Computed values

formula; symmetry; system; expt.; functional; remark; result
SnGe2SiO8; P2/m; -; -; HSE06; -; "unit-cell parameter a 4.409 angstrom; b lattice parameter 2.901 angstrom; c-axis lattice parameter 8.940 angstrom; mass per unit volume 6.100 g/cm3; mean NN distance 1.857 angstrom; β (conventional cell) 90.20 deg"
Ti₄S₃O₃; C2, #5; -; -; PBEsol; -; "unit-cell parameter a 5.299 angstrom; b lattice parameter 10.23 angstrom; c-axis lattice parameter 5.304 angstrom; mass per unit volume 4.004 g/cm3; mean NN distance 2.127 angstrom; β (conventional cell) 104.6 deg"
MoAlSb; I4mm, #107; -; -; r2SCAN; -; "unit-cell parameter a 3.453 angstrom; c-axis lattice parameter 8.577 angstrom; mass per unit volume 7.947 g/cm3; mean NN distance 2.770 angstrom; mean interatomic distance between aluminum and its 10 nearest neighbouring atoms 2.839 angstrom"
ZrPd₆Ga; Amm2, #38; (001) biaxial strain, ε = +1%; -; r2SCAN; -; "unit-cell parameter a 7.927 angstrom; b lattice parameter 5.658 angstrom; c-axis lattice parameter 16.63 angstrom; mass per unit volume 10.68 g/cm3; mean NN distance 2.739 angstrom; d_min(Pd–first shell) 2.651 angstrom"
GaAlNP; P3m1, #156; [112̄0] axis strained uniaxially by -0.75%; -; r2SCAN; -; "unit-cell parameter a 3.502 angstrom; c-axis lattice parameter 11.47 angstrom; mass per unit volume 3.883 g/cm3; mean NN distance 2.042 angstrom; d_min(Ga–first shell) 2.087 angstrom; longest Ga–neighbour distance in the first coordination sphere 2.355 angstrom"
Co₂Ag₂Cu; C2/m, #12; -; -; PBEsol; -; "unit-cell parameter a 8.901 angstrom; b lattice parameter 2.697 angstrom; c-axis lattice parameter 6.501 angstrom; mass per unit volume 9.954 g/cm3; mean NN distance 2.469 angstrom; β (conventional cell) 121.9 deg"
RbNa₂TaSe₄; I4̄2m, #121; at 4 GPa; -; r2SCAN; -; "unit-cell parameter a 7.317 angstrom; c-axis lattice parameter 8.191 angstrom; mass per unit volume 4.757 g/cm3; mean NN distance 2.608 angstrom; d_min(Na–first shell) 2.757 angstrom; longest Na–neighbour distance in the first coordination sphere 2.757 angstrom"
LaAuCuGa₂; P4/nmm, #129; (001) biaxial strain, ε = +1%; -; r2SCAN; -; "unit-cell parameter a 4.399 angstrom; c-axis lattice parameter 10.14 angstrom; mass per unit volume 9.122 g/cm3; mean NN distance 2.653 angstrom; d_min(Cu–first shell) 2.405 angstrom; longest Cu–neighbour distance in the first coordination sphere 2.503 angstrom"
Bi₂Ge₃O₉; P6₃/m, #176; -; a = 7.006, c = 9.786 Å (diffraction); PBE0; -; "unit-cell parameter a 7.046 angstrom; c-axis lattice parameter 10.002 angstrom"
CuBiW2O8; P1; at 10 GPa; CuBiW2O8 (P1): a = 6.074, b = 6.083, c = 5.006 Å (crystal structure determination, on the paper's own axes); PBEsol; -; "unit-cell parameter a 4.854 angstrom; b lattice parameter 6.391 angstrom; c-axis lattice parameter 5.364 angstrom; mass per unit volume 9.393 g/cm3; mean NN distance 1.899 angstrom; d_min(Bi–first shell) 2.262 angstrom"
Si₄CGe₃; Amm2, #38; -; -; r2SCAN; -; "unit-cell parameter a 3.745 angstrom; b lattice parameter 7.440 angstrom; c-axis lattice parameter 10.59 angstrom; mass per unit volume 3.851 g/cm3; mean NN distance 2.164 angstrom; average Si nearest-neighbor distance 2.130 angstrom"
Nb₂Ru; P3̄m1, #164; -; -; r2SCAN; -; "unit-cell parameter a 4.526 angstrom; c-axis lattice parameter 5.533 angstrom; mass per unit volume 9.708 g/cm3; mean NN distance 2.750 angstrom"
Pt₂S₃Te; Pm, #6; -; -; r2SCAN+D3(BJ); -; "unit-cell parameter a 5.191 angstrom; b lattice parameter 3.663 angstrom; c-axis lattice parameter 6.354 angstrom; mass per unit volume 8.439 g/cm3; mean NN distance 2.432 angstrom"
Ga₃Al₅As₃Sb₅; Cm, #8; selenium atom occupying an arsenic lattice site (site 1 of 3), 1-in-9 replacement; -; r2SCAN; -; "unit-cell parameter a 7.365 angstrom; b lattice parameter 4.249 angstrom; c-axis lattice parameter 27.68 angstrom"
millerite (nickel(II) sulfide); -; -; a = 9.616, c = 3.152 Å (millerite); revPBE+D3; D3 may have made this false; "unit-cell parameter a 9.413 angstrom; c-axis lattice parameter 3.097 angstrom"
chalcopyrite copper indium diselenide; I4̄2d, #122; (110) biaxial strain, ε = +1.6%; unstrained CuInSe2 (chalcopyrite, I-42d): a = 5.785, c = 11.56 Å (298 K), density 5.77 g/cm³; r2SCAN; -; "unit-cell parameter a 5.812 angstrom; c-axis lattice parameter 11.86 angstrom; mass per unit volume 5.579 g/cm3; mean NN distance 2.485 angstrom; d_min(In–first shell) 2.629 angstrom; longest In–neighbour distance in the first coordination sphere 2.640 angstrom"